r²SCAN+rVV10 gives tetragonal Na₂PdS₆ (#87) a formation energy from the elements of -0.59 eV per atom. PET-OMat-S (machine-learned potential) predicts that indium nitride (InN) (biaxial ε_∥ = -1.2%, (0001) plane) has an energy relative to the unstrained structure of 3.434 meV/atom and an average in-plane stress (tensile positive) of -2.936 GPa. PBEsol gives famatinite Cu₃SbS₄ (#121) (+1.5% [110]/[001] shear strain) (remark: doubtful) an electron-phonon coupling constant λ of 0.261 and an electron MFP at 300 K of 6.616 nm. MS2 gives cubic lutetium dihydride a density of electronic states g(E) within roughly 0.2 eV on either side of the Fermi level of 0.188 states/eV per atom and an average band velocity magnitude at E_F of 7.404 10⁵ m/s. r2SCAN gives α-cristobalite silica an electron effective mass m* of 0.53 m_e. In experiments on SiO2 (amorphous), the electron mass is 0.5 m_e (film, tunnelling effective mass, thermally grown thin oxide, Fowler-Nordheim tunnelling). PET-OMat-S+D3(BJ) (machine-learned potential) predicts that an atomically thin sheet of monoclinic HfSSe (#8) (number of layers: 2) has an energy of cleavage of 0.42 J/m^2. r²SCAN+rVV10 predicts that Nb₂CCl₂ MXene (#164) has a mean atomic volume of 17.0 Å^3/atom. PBE gives tetragonal molybdenum iron boride (Mo₂FeB₂) (#127) a formation energy from the elements of -0.45 eV per atom. r2SCAN gives YAlC (Cmcm) a density ρ of 3.95 g/cc, an energy above the lowest-energy combination of other phases of 181 meV/atom and a D(E_F) of 0.19 per eV per atom. r2SCAN predicts that tetragonal SrMg₂Sn₂ (#139) has a magnetic moment of 0.00 μB per atom. PET-OMat-S+D3(BJ) (machine-learned potential) predicts that an atomically thin sheet of skippenite (Bi₂Se₂Te) (1 layer thick) has an energy of cleavage of 0.35 J/m^2. r2SCAN predicts that triclinic CoTcO₃ (#1) has a mean atomic volume of 10.6 Å^3/atom. MACE-MPA-0 (machine-learned potential) gives tetragonal TaRhCoAl (#99) a Hill-averaged shear modulus G_H of 84.99 GPa, a Hill Young's modulus E_H of 225.7 GPa, a C11 of 331.2 GPa, a C12 of 140.0 GPa, a C13 of 177.7 GPa and a C33 of 318.1 GPa. HSE06 gives trigonal Ba₂MgF₆ (#164) a computed smallest direct band-gap energy E_g,dir of 9.84 eV. optB88-vdW gives K2SnP2 (Ibam) a computed energy band gap of 1.26 eV. phonons alone in r²SCAN, at 300 K predicts that orthorhombic RbNa₂ (#74) has an electron MFP at 300 K from r²SCAN of 15.0 nm. r2SCAN gives Hf2PoO6 (P-31m) a computed smallest direct band-gap energy E_g,dir of 3.46 eV. r2SCAN predicts that tetragonal NaCo₄S₄ (#87) has a formation energy from the elements of -0.49 eV per atom. r2SCAN gives orthorhombic LiYCu₂Ga₂ (#65) a bulk resistivity at room temperature of 21.9 uOhm cm. r2SCAN gives tetragonal BaPt₃Al₄ (#123) a density ρ of 8.70 g/cc, an energy above the lowest-energy combination of other phases of 40 meV/atom, an E_coh per atom of 5.16 eV per atom and a D(E_F) of 0.41 per eV per atom. r2SCAN predicts that orthorhombic NaGaS₂ (#33) (remark: without LO-TO splitting) has an ω_max(Γ) of 394 cm-1. r2SCAN gives cubic CaAg₃ (#221) (remark: doubtful: it includes the strain energy of another functional's geometry) a formation energy from the elements of -0.10 eV per atom. r2SCAN predicts that Li3CrH5 (P4/mbm) has a density ρ of 1.76 g/cc, an E_coh per atom of 2.47 eV per atom and a D(E_F) of 0.10 per eV per atom. Our DFT code (r²SCAN) gives Cu2O, doped with 10^18 cm⁻³ Na, grown at 865 °C with anion share 1 a log10(compensating charge concentration [cm^-3]) of 16.01. WC gives cubic Li₂AgPb (#216) a mean atomic volume of 18.5 Å^3/atom. In experiments on it, the volume is 18.61 Å³/atom (diffraction). r2SCAN gives hexagonal Sc₃Ni₂CuGa₃ (#189) a density ρ of 6.23 g/cc, an E_coh per atom of 4.38 eV per atom and a D(E_F) of 0.45 per eV per atom. PBE gives cubic HfNbV₄ (#216) a density ρ of 8.36 g/cc, an energy above the lowest-energy combination of other phases of 19 meV/atom, an E_coh per atom of 5.83 eV per atom and a D(E_F) of 2.27 per eV per atom. VASP (PBEsol) predicts that Be-doped 4H-SiC (10^17 cm⁻³) grown at 1700 °C with an anion share of 1 has an acceptor ionization energy E_A of 0.293 eV and a dopant chemical potential relative to saturation of -0.172 eV. r2SCAN predicts that orthorhombic beryllium silicate (Be₂SiO₄) (#58) has a modulus of elasticity in shear of 172 GPa and an elastic modulus of 419 GPa. Experimentally, Be2SiO4 (R-3) has a shear modulus of 98.9 GPa (isotropic average of measured elastic constants). PBEsol gives Pb2CdAuO6 (Cmmm) a formation energy from the elements of -0.81 eV per atom. r2SCAN predicts that α-lithium oxide has a mean atomic volume of 7.9 Å^3/atom. As measured, Li2O (Fm-3m) has a volume of 8.23 Å³/atom (diffraction). r2SCAN predicts that tetragonal NaMn₂AsS (#99) has a mean atomic volume of 22.8 Å^3/atom.